| formula | theory | calculated smallest direct gap [eV] | expt. |
|---|---|---|---|
| β-TaNO | rVV10 | 2.216 | smallest direct gap = 2.67 eV (powder, optical) |